1. Cu₅Si (P-62m, No. 189): HSE06 volume 12.0 Å^3/atom
2. Fe3O4 (P21/m): r2SCAN+U volume 10.9 Å^3/atom [lab value: Fe3O4 (Fd-3m): volume 10.57 Å³/atom (diffraction)]
3. V3ReW2P6 (P-31m): PBEsol volume 13.4 Å^3/atom
4. PdB (Cmcm): vdW-DF-cx volume 10.3 Å^3/atom
5. CsCu2AuS2 (C2/m): r2SCAN+rVV10 volume 26.7 Å^3/atom
6. ZnK₂GeCl₆ (R3, No. 146): PBEsol volume 30.9 Å^3/atom
7. ZrS (P4/nmm, No. 129), +1.6% biaxial strain in the (110) plane: rev-vdW-DF2 volume 18.4 Å^3/atom [lab value: unstrained ZrS (P4/nmm): volume 19.88 Å³/atom (diffraction)]
8. TiLi₆Si (P4/nmm, No. 129): r2SCAN volume 19.1 Å^3/atom